First-principles data

1. Mg2AgGa2Al2 (C2/m): r²SCAN modulus of rigidity 13.5 GPa, elastic modulus 37.6 GPa, Poisson's ratio ν 0.39, calculated density 4.32 g cm⁻³, B 50.6 GPa, Ranganathan–Ostoja-Starzewski anisotropy index 5.7
2. vacancy-ordered double perovskite potassium hexachlorotitanate: r²SCAN+U+rVV10 mean atomic volume 25.3 Å³ per atom [lab value: volume 26.08 Å³/atom (diffraction)]
3. Mg$_2$In$_5$Bi (Pbam): r²SCAN In 5s orbital occupancy per atom 1.4, In 5s-band center vs. E$_F$ (occupied states) -4.90 eV, In 5p orbital occupancy per atom 2.1, In 5p-band center vs. E$_F$ (occupied states) -3.47 eV, Bi 6s orbital occupancy per atom 1.8, Bi 6s-band center vs. E$_F$ (occupied states) -10.90 eV
4. W$_2$Nb$_2$C$_3$ (C2/m): GGA-PBEsol formation energy per atom -0.30 eV per atom
5. BaV10O15 (Cmce): r²SCAN+U V$_{zz}$(Ba) -5.89 ×10²¹ V/m², Ba-site field-gradient asymmetry parameter 0.04, Ba quadrupolar coupling magnitude 33.6 MHz, highest Ba NQR frequency 16.8 MHz
6. Co$_2$GeO$_4$ (cobalt orthogermanate) (R-3m): r²SCAN+U average on-site IFC (Co) 191 N/m, average on-site IFC (Ge) 506 N/m, average on-site IFC (O) 228 N/m
7. RbSc$_2$Cl$_7$ (Cmmm): r²SCAN lowest Γ-point phonon frequency excluding acoustic modes (imaginary reported as negative) 44.25 1/cm, average high-frequency dielectric constant 3.449, isotropically averaged refractive index n(λ → ∞) 1.857
8. SnTe (tin telluride) (Pnma): r²SCAN ion-clamped dielectric constant 20.20 [lab value: SnTe (Fm-3m): electronic permittivity 45]